Calculated properties

crystal & space group & system & functional & remark & theoretical energy band gap [eV] & lab value \\
\hline
MgBe$_{4}$Se$_{5}$ (magnesium beryllium selenide) & I$\bar{4}$, No. 82 & - & HSE06 & - & 3.6 & - \\
wurtzite InSb & P63mc & +2.25% shear strain between [11-20] and [0001] & LDA & - & 0.0 & unstrained InSb (zincblende, F-43m): band gap 0.17 eV (300 K) \\
Al3GaGe4O14 & P1 & - & HSE06 & - & 5.4 & - \\
RbLi6TaO6 & R-3m & - & HSE06 & - & 6.1 & - \\
Hg$_{2}$ZnBeTe$_{4}$ (mercury zinc beryllium telluride) & I$\bar{4}$2m, No. 121 & - & r2SCAN & - & 0.8 & - \\
ScTa(PO$_{4}$)$_{2}$(SO$_{4}$) & Cc, No. 9 & - & HSE06 & - & 4.9 & - \\
Fe2O & P-3m1 & - & WC & - & 0.0 & - \\
Li2GeIrO6 & R3 & - & HSE06 & - & 1.4 & - \\
CoIrSi$_{4}$ (cobalt iridium silicide) & R$\bar{3}$m, No. 166 & - & HSE06 & - & 0.0 & - \\
ordered In$_{0.6}$Al$_{0.4}$P & R3m, No. 160 & - & DD-r2SCANH & - & 2.1 & In0.6Al0.4P (alloy, P63mc): band gap 2.23 eV (nanostructure, 300 K, photoluminescence) \\
Zn$_{3}$MnSe$_{4}$ (zinc manganese selenide) & P$\bar{4}$3m, No. 215 & - & HSE06 & - & 2.4 & - \\
orthorhombic Ho2 O2 Pb1 & Cmcm, no. 63 & - & HSE06 & 4f levels left out & 0.0 & - \\
CaHf$_{3}$N$_{4}$ (calcium hafnium nitride) & P6$_{3}$/mmc, No. 194 & - & HSE06 & - & 0.0 & - \\
rhombohedral Er1 Li4 Tb3 Te8 & R-3m, no. 166 & - & r2SCAN+rVV10 & 4f levels left out & 1.2 & - \\
LiGdNiSn intermetallic & F$\bar{4}$3m, No. 216 & - & HSE06 & - & 0.6 & - \\
ordered Ba$_{0.5}$Sr$_{0.5}$O & R$\bar{3}$m, No. 166 & - & r2SCAN & - & 3.0 & - \\